Simulation summary

Crystal & Space group & Case & Functional & Remark & Result & lab value \\
\hline
Li3TaO4 & P2/c & - & GW (G₀W₀@r²SCAN) & - & calculated E$_g$^dir 7.16 eV; renormalisation factor Z at the valence-band maximum 0.78; quasiparticle weight at the conduction band minimum 0.82; calculated fundamental gap including spin–orbit effects 7.06 eV; calculated lowest direct bandgap including spin-orbit interaction 7.13 eV & Li3TaO4 (alloy, Fm-3m): smallest direct gap 4.95 eV (diffuse reflectance), band gap 4.65 eV \\
Ga1 S5 Sc1 Sr2 & Cmc2$_1$ & Mg$_{\mathrm{Ga}}$, at the chemical potential limit most favorable to the defect & r²SCAN with HSE06 band edges & - & ΔE$_f$(q = +1) with the Fermi energy at the VBM 1.00 eV; ΔE$_f$(q = 0) with the Fermi energy at the VBM 1.04 eV; ΔE$_f$(q = -1) with the Fermi energy at the VBM 1.63 eV & - \\
B1 Ba2 Br1 O3 & P$\bar{3}$m1 & temp. 600 K & r²SCAN & - & median phonon mean free path for heat conduction 11 nm; median v$_g$ of heat-carrying phonons 1.9 km/s; τ$_{median}$ of heat-conducting phonons 4.7 ps & - \\
In7 Mg4 Sn1 & P$\bar{1}$ & - & r²SCAN & - & CIELAB lightness L* 95; CIELAB red-green coordinate a* 0.00; CIELAB b* -1; CIELAB chroma C* 1 & - \\
In2 O6 Sc1 Y1 & R3 & - & r²SCAN & - & Fröhlich α (electrons) 1.45; polaron binding energy for electrons 109 meV; m*$_{pol}$ (electron) 0.52 m0; mean longitudinal optical phonon energy 74 meV & - \\
Ag1 Cs1 Pu1 S2 Se1 & P2$_1$/m & - & r²SCAN+rVV10 & - & EFG V$_{zz}$ (Se) -12.6 ×10²¹ V/m²; η of the EFG at Se 0.38 & - \\
Fe3 V13 & Amm2 & - & r²SCAN & - & V–Fe nearest-neighbor distance 2.50 Å; V–V nearest-neighbor distance 2.52 Å & - \\
amorphous Fe-P (25 at.% P, balance Fe) & - & - & r²SCAN & a learned potential made the glass & density ρ 7.03 g/cc & - \\
Cr9CoB6 & I4/m & - & r²SCAN & - & maximum ρλ over the transport axes 33.9 ×10⁻¹⁶ Ω m² & - \\
Ba1 Li2 S4 Si1 & I$\bar{4}$2m & lattice parameters set to Li$_2$RaSiS$_4$ values & GGA-PBEsol & - & lowest optical phonon frequency at Γ (imaginary shown as negative) 92.32 cm^-1; average ε$_∞$ 4.692; n$_∞$ (orientational average) 2.166; birefringence Δn (n$_e$ − n$_o$) 0.020 & - \\
Nb$_3$S$_4$ (11$\bar{2}$0) deposited on MnTe (10$\bar{1}$0) & - & - & r²SCAN+rVV10 & this method failed a lab check: work of separation & work of separation W$_{sep}$ 0.63 J/m² & - \\
Sn4 V1 & Im$\bar{3}$m & - & r²SCAN & - & maximum spin moment within an atomic sphere 2.00 Bohr magnetons & - \\
zirconium digermanide (ZrGe$_2$) & Cmcm & (001) surface plane, outermost layer ZrGe$_2$, subsurface ZrGe$_2$ & r²SCAN & - & surface energy 1.21 J/m² & - \\
Ge1 Mn1 O4 & Cmmm & temp. 600 K & r²SCAN+U & - & intragrain lattice thermal conductivity along a for a grain size of 100 nm 12 W/mK; κ$_L$ along b in a single 100 nm grain 10 W/mK; intragranular κ$_{lat}$ along the c axis (grain size 100 nm) 20 W/mK & - \\
CuAl2O4H & R-3m & - & r²SCAN+U & - & calculated energy gap 3.16 eV & - \\
Al1 C1 Nb1 Ti1 & P6$_3$mc & - & r²SCAN & - & 3d-projected local density of states at the Fermi level per eV per titanium atom 0.59; 4d-projected local density of states at the Fermi level per eV per niobium atom 0.46; 3p-projected local density of states at the Fermi level per eV per aluminum atom 0.13; 2p-projected local density of states at the Fermi level per eV per carbon atom 0.037 & - \\
Co3Rh on amorphous SiO2 & - & - & r²SCAN with HSE06 band edges & a learned potential made the glass; doubtful & p-type SBH 4.906 eV & - \\
Au3 Ba4 Ga1 & Pmm2 & - & r²SCAN & - & reflectance at 450 nm 33 %; reflectance at 550 nm 47 %; reflectance at 633 nm 53 %; reflectance at 650 nm 54 % & - \\
Tl3VS4 & I-43m & - & revPBE & - & calculated energy gap 1.97 eV & band gap 1.76 eV (cubic, photoconductivity) \\
TiGe$_2$ (001) deposited on CaSe (100) & - & - & r²SCAN+rVV10 & this method failed a lab check: work of separation & work of separation W$_{sep}$ 0.88 J/m² & - \\
Mg2 N3 Ta1 & C2/c & gap: HSE06, wavelength: 193, period: 100, width: 30, height: 150 & r²SCAN with the gap of HSE06, with independent particles & - & n (film, λ = 193 nm) 1.84; thin-film extinction coefficient (k) at λ = 193 nm 1.27 & - \\
K (110) deposited on Dy$_2$O$_3$ (110) & - & - & r²SCAN+rVV10 & - & shortest nearest-neighbour distance across the interface 2.57 Å; interfacial dipole 0.87 eV & - \\
K2NiF4-type C2S & - & Si$_{\mathrm{i}}$, at the chemical potential limit most favorable to the defect & r²SCAN with HSE06 band edges & - & ΔE$_f$(q = +4) with the Fermi energy at the VBM -5.91 eV; ΔE$_f$(q = +1) with the Fermi energy at the VBM 4.93 eV; ΔE$_f$(q = 0) with the Fermi energy at the VBM 8.28 eV; ΔE$_f$(q = -1) with the Fermi energy at the VBM 12.06 eV & - \\
Bi1 Co3 O8 & C2/m & - & r²SCAN+U & - & 2p-projected electron count per O site in the occupied bands 4.8; barycentre of the filled part of the O 2p band referenced to the valence band edge E$_v$ -2.96 eV & - \\
Y4BCl6 & Pbam & - & r²SCAN+rVV10 & - & 4d-projected local density of states at the Fermi level per eV per yttrium atom 0.81; 2p-projected local density of states at the Fermi level per eV per boron atom 0.064; 3p-projected local density of states at the Fermi level per eV per chlorine atom 0.036 & - \\
Hf2 Mo3 & R$\bar{3}$m & - & GGA-PBEsol & - & mean atomic volume 17.2 Å3/atom & - \\
PbTiO3 & C2/c & Tl on Pb's site & r²SCAN with HSE06 band edges & - & transition level ε(+/-) measured from the VBM 0.99 eV; transition level ε(+/-) measured down from the CBM 2.86 eV & - \\
Ba2 O6 Pb1 Zr1 & R$\bar{3}$ & - & r²SCAN & - & magnetic moment 0.00 μ_B/atom & - \\
gadolinium titanate (Gd$_2$Ti$_2$O$_7$) & C2/m & - & r²SCAN & - & conduction-band effective mass at 37° from the a axis 5.8 m0; m$_e$* (37° from c*) 10 m0; electron effective mass m$_e$* along the b direction 17 m0 & - \\
Au2 La2 Zn15 & R$\bar{3}$m & - & r²SCAN & - & mean atomic volume 16.6 Å3/atom & - \\
Sc2MnSi3 & P63/mmc & - & r²SCAN & - & reflectance at 450 nm 47 %; reflectance at 550 nm 50 %; reflectance at 633 nm 46 %; reflectance at 650 nm 45 % & - \\
Ba5Bi2O2 & C2/m & - & r²SCAN+rVV10 & - & Ba–O nearest-neighbor distance 2.50 Å; Ba–Bi nearest-neighbor distance 3.52 Å & - \\